According to r2SCAN, Mg3Au2Sn (P4/mmm) (remark: metallic, and in good metals electrons carry most of the heat) has a bulk modulus divided by modulus of rigidity of 4.01, a longitudinal sound velocity of 3.34 km s⁻¹, a shear sound velocity of 1.45 km s⁻¹, an average acoustic velocity of 1.63 km s⁻¹, a T_Debye of 181 K and a theoretical minimum κL of 0.48 W m⁻¹ K⁻¹.
According to r2SCAN, Ba2GaSbO6 (Fm-3m) has a bulk modulus divided by modulus of rigidity of 1.76, a longitudinal sound velocity of 6.25 km s⁻¹, a shear sound velocity of 3.55 km s⁻¹, an average acoustic velocity of 3.95 km s⁻¹, a T_Debye of 499 K and a theoretical minimum κL of 1.3 W m⁻¹ K⁻¹.
According to r2SCAN, Y5CuS4 (C2/m) (remark: metallic, and in good metals electrons carry most of the heat) has a bulk modulus divided by modulus of rigidity of 1.68, a longitudinal sound velocity of 5.62 km s⁻¹, a shear sound velocity of 3.23 km s⁻¹, an average acoustic velocity of 3.59 km s⁻¹, a T_Debye of 384 K and a theoretical minimum κL of 0.87 W m⁻¹ K⁻¹.
According to r2SCAN, IrGe4 (P3_121) (remark: metallic, and in good metals electrons carry most of the heat) has a bulk modulus divided by modulus of rigidity of 1.77, a longitudinal sound velocity of 4.85 km s⁻¹, a shear sound velocity of 2.75 km s⁻¹, an average acoustic velocity of 3.06 km s⁻¹, a T_Debye of 351 K and a theoretical minimum κL of 0.85 W m⁻¹ K⁻¹. In experiments on it, the Debye temperature is 357.8 K (calorimetric, low-temperature specific heat).
According to r2SCAN, Ca2Co2Rh2IrB4 (Fmmm) (remark: metallic, and in good metals electrons carry most of the heat) has a bulk modulus divided by modulus of rigidity of 2.17, a longitudinal sound velocity of 6.30 km s⁻¹, a shear sound velocity of 3.36 km s⁻¹, an average acoustic velocity of 3.76 km s⁻¹, a T_Debye of 477 K and a theoretical minimum κL of 1.3 W m⁻¹ K⁻¹.
At the r2SCAN level, ZrCuSi (P4/nmm) (remark: metallic, and in good metals electrons carry most of the heat) shows a bulk modulus divided by modulus of rigidity of 1.58, a longitudinal sound velocity of 6.61 km s⁻¹, a shear sound velocity of 3.87 km s⁻¹, an average acoustic velocity of 4.30 km s⁻¹, a T_Debye of 512 K and a theoretical minimum κL of 1.3 W m⁻¹ K⁻¹.
According to r2SCAN+U, FeH2P3O10 (P2_1/c) has a bulk modulus divided by modulus of rigidity of 1.22, a longitudinal sound velocity of 5.04 km s⁻¹, a shear sound velocity of 3.15 km s⁻¹, an average acoustic velocity of 3.47 km s⁻¹, a T_Debye of 456 K and a theoretical minimum κL of 1.2 W m⁻¹ K⁻¹.
At the r2SCAN level, Cu3ZnGe (R-3m) (remark: metallic, and in good metals electrons carry most of the heat) shows a bulk modulus divided by modulus of rigidity of 2.20, a longitudinal sound velocity of 4.74 km s⁻¹, a shear sound velocity of 2.52 km s⁻¹, an average acoustic velocity of 2.82 km s⁻¹, a T_Debye of 349 K and a theoretical minimum κL of 0.94 W m⁻¹ K⁻¹.
According to r2SCAN, Gd3NCl6 (P-1) has a bulk modulus divided by modulus of rigidity of 1.65, a longitudinal sound velocity of 3.64 km s⁻¹, a shear sound velocity of 2.11 km s⁻¹, an average acoustic velocity of 2.34 km s⁻¹, a T_Debye of 240 K and a theoretical minimum κL of 0.52 W m⁻¹ K⁻¹.
According to r2SCAN+rVV10, La5CSe4 (I4) (remark: metallic, and in good metals electrons carry most of the heat) has a bulk modulus divided by modulus of rigidity of 1.86, a longitudinal sound velocity of 4.52 km s⁻¹, a shear sound velocity of 2.53 km s⁻¹, an average acoustic velocity of 2.81 km s⁻¹, a T_Debye of 280 K and a theoretical minimum κL of 0.59 W m⁻¹ K⁻¹.
At the r2SCAN level, Hf3Se4 (P6_3/m) (remark: metallic, and in good metals electrons carry most of the heat) shows a bulk modulus divided by modulus of rigidity of 1.74, a longitudinal sound velocity of 3.81 km s⁻¹, a shear sound velocity of 2.18 km s⁻¹, an average acoustic velocity of 2.42 km s⁻¹, a T_Debye of 249 K and a theoretical minimum κL of 0.54 W m⁻¹ K⁻¹.
At the r2SCAN level, LaIrPdGe2 (P4/nmm) (remark: metallic, and in good metals electrons carry most of the heat) shows a bulk modulus divided by modulus of rigidity of 3.92, a longitudinal sound velocity of 4.28 km s⁻¹, a shear sound velocity of 1.87 km s⁻¹, an average acoustic velocity of 2.11 km s⁻¹, a T_Debye of 234 K and a theoretical minimum κL of 0.62 W m⁻¹ K⁻¹.
According to r2SCAN+rVV10, PdB2S4O16 (P-1) has a bulk modulus divided by modulus of rigidity of 1.69, a longitudinal sound velocity of 4.13 km s⁻¹, a shear sound velocity of 2.38 km s⁻¹, an average acoustic velocity of 2.64 km s⁻¹, a T_Debye of 342 K and a theoretical minimum κL of 0.93 W m⁻¹ K⁻¹.
At the r2SCAN level, Ca2CuAl (Amm2) (remark: metallic, and in good metals electrons carry most of the heat) shows a bulk modulus divided by modulus of rigidity of 2.68, a longitudinal sound velocity of 4.51 km s⁻¹, a shear sound velocity of 2.25 km s⁻¹, an average acoustic velocity of 2.52 km s⁻¹, a T_Debye of 252 K and a theoretical minimum κL of 0.57 W m⁻¹ K⁻¹.
At the r2SCAN level, CuNbF6 (Fm-3m) shows a bulk modulus divided by modulus of rigidity of 6.35, a longitudinal sound velocity of 4.27 km s⁻¹, a shear sound velocity of 1.54 km s⁻¹, an average acoustic velocity of 1.75 km s⁻¹, a T_Debye of 204 K and a theoretical minimum κL of 0.62 W m⁻¹ K⁻¹.
According to r2SCAN, Zr4Co3Ge (Pm) (remark: metallic, and in good metals electrons carry most of the heat) has a bulk modulus divided by modulus of rigidity of 2.64, a longitudinal sound velocity of 5.01 km s⁻¹, a shear sound velocity of 2.51 km s⁻¹, an average acoustic velocity of 2.82 km s⁻¹, a T_Debye of 326 K and a theoretical minimum κL of 0.84 W m⁻¹ K⁻¹.